[DFT-r2SCAN] MgPtSi (P-62m): theoretical density = 8.62 g cm⁻³, formation energy with respect to competing phases = 49 meV per atom, cohesive energy Ec = 4.74 eV per atom, total density of states (TDOS) at EF = 0.31 per eV per atom
[DFT-PBE] LaRuAsO (P4/nmm): average volume per atom = 18.4 Å³/atom
[DFT (LDA)] Ca2AsBr (R-3m): average electron effective mass = 0.40 m_e
[EAM (force field)] alpha-Zr (P63/mmc), at 4 GPa: min. optical phonon freq. at Γ (imag. as negative) = 78.85 1/cm
[r2SCAN linear response, mean field] Na2MnSe2 (Ibam), transition: Néel: linear-response MFA antiferromagnetic transition temperature T_N = 937 K
[time-dependent LDA] ZrCrB4 (Cmmm): TDDFT principal electron energy-loss peak position = 23.1 eV
[DFT-r2SCAN] cubic BaCl2, non-spin-polarized: average volume per atom = 33.0 Å³/atom [observed: BaCl2 (Fm-3m): volume 32.95 Å³/atom (diffraction)]
[r2SCAN+rVV10] Ba2CuUO6 (I4/m): total magnetic moment per atom = 0.00 μB/atom
[DFT-r2SCAN] LaAuGe (P6_3mc), under uniaxial strain of -0.8% in the [0001] direction: average Poisson strain = 0.202 %
[DFT-PBEsol] corundum-type In2O3 (R-3c): average electron effective mass = 0.16 m_e [observed: In2O3 (cubic, Ia-3): electron mass 0.3 m_e]
[a calculation of effective masses (r2SCAN on HSE06's structure, without spin-orbit coupling)] AlAsO4 (I-4): average hole effective mass = 10.35 m_e, electron density-of-states effective mass = 0.56 m_e, lightest principal electron mass = 0.55 m_e, effective electron mass mn* in the direction of largest mass = 0.58 m_e, splitting between the lowest and next conduction bands at the conduction band minimum = 3.99 eV, m*_DOS,h = 14.90 m_e
[DFT-r2SCAN] Ni2TeSe (P-6m2): max. atomic moment = 0.91 Bohr magnetons, net magnetization = 0.00 T, modulus of the electron spin polarization P(EF) = 0.0 %, lowest energy among non-FM spin configurations, referenced to FM = -58 meV per magnetic atom
[DFT-HSE06] ZnCl2 (Pnnm): calculated E_gap = 4.72 eV
[DFT (LDA)] FeRu3Zn2Ge2 (I4mm) (remark: doubtful: it includes the strain energy of another functional's geometry): heat of formation = -0.04 eV per atom
[DFT-r2SCAN] Ba3Ge2O4Te3 (R3m): heat of formation = -1.89 eV per atom
[revPBE+D3] cubic SrCl2: polycrystalline shear modulus in the Voigt-Reuss-Hill approximation = 14.49 GPa, VRH-averaged elastic modulus E = 38.33 GPa, C11 = 70.87 GPa, C12 = 18.57 GPa, C44 = 9.55 GPa [observed: shear modulus 14.34 GPa (fluorite, 300 K, Hill average of single-crystal constants, pulse ultrasonic elastic constants), C11 68 GPa (fluorite, single crystal, 300 K, ultrasonic), C12 16.4 GPa (195 K, ultrasonic pulse echo), C44 9.72 GPa]